Calculated properties

Formula & Space group & Case & Theory & Sommerfeld parameter γ [mJ/(mol K²)] & observed \\
\hline
LaCo$_{2}$NiCu$_{2}$ & Cccm & - & PBEsol+DMFT & 63.72 & - \\
V6Zn2N & P4/mmm & - & PBEsol+DMFT & 28.350 & - \\
Cu$_{3}$AgBi$_{2}$O$_{8}$ & P-1 & - & PBEsol+DMFT & 38.70 & - \\
Hf$_{4}$TiPt$_{3}$ & Cmmm & - & PBEsol+DMFT & 27.232 & - \\
PdCoNiAuIn$_{6}$ & Pm & - & PBEsol+DMFT & 12.98 & - \\
TaCr2C2 & R-3m & - & PBEsol+DMFT & 18.425 & - \\
Co$_{4}$Ga$_{3}$Ge & P4/mmm & ε_[110] = +0.5%, uniaxial & PBEsol+DMFT & 33.072 & - \\
Ca$_{2}$VO$_{4}$ & I4/mmm & - & PBEsol+DMFT & 27.461 & - \\
PdCuSn (0 0 1) surface & I4/mmm & slab thickness = 20.3 Å & PBEsol+DMFT & 3.321 & - \\
BaRu2Ge2 & Fddd & - & PBEsol+DMFT & 3.930 & - \\
RhPdO$_{2}$ delafossite & - & ε_[0001] = -0.8%, uniaxial & PBEsol+DMFT & 1.836 & - \\
Hf$_{8}$Ru$_{2}$CoRh & I4/mmm & - & PBEsol+DMFT & 34.03 & - \\
Pd$_{6}$NiBi & P4/mmm & +2% [001] uniaxial strain, lateral dimensions fixed & PBEsol+DMFT & 28.064 & - \\
HfTiMnRh (1 1 0) surface & P4mm & slab thickness = 4.4 Å & PBEsol+DMFT & 57.84 & - \\
Mg$_{2}$Pt$_{4}$Pd$_{2}$B & - & (101) thin film, thickness ≈ 9 Å, indexed as {111} in the underlying cubic cell, Hg substituted for the outermost Mg & PBEsol+DMFT & 10.215 & - \\
VWSn (1 1 0) surface & I4/mmm & slab thickness = 6.7 Å & PBEsol+DMFT & 22.254 & - \\
LaCoGe & P4/nmm & using the LaCoSi cell parameters & PBEsol+DMFT & 8.304 & - \\
LaRhSn$_{3}$ & I4mm & - & PBEsol+DMFT & 4.120 & - \\
La$_{2}$Ru$_{3}$Co & R-3m & - & PBEsol+DMFT & 26.118 & - \\
kotulskite (palladium monotelluride) (PdTe) & P6$_{3}$/mmc & - & PBEsol+DMFT & 2.668 & Sommerfeld coefficient = 6.3 mJ/(mol K²) (below 10 K, from the heat capacity, on a polycrystal) \\
vanadium(II) oxide (VO) & P4/nmm & - & PBEsol+DMFT & 5.778 & - \\
ordered FeAl$_{0.75}$Ga$_{0.25}$Ge & I4mm & - & PBEsol+DMFT & 5.211 & - \\
IrCo$_{2}$Al & P4/mmm & - & PBEsol+DMFT & 19.680 & - \\
IrCo$_{3}$Al$_{4}$ & P4/mmm & - & PBEsol+DMFT & 11.352 & - \\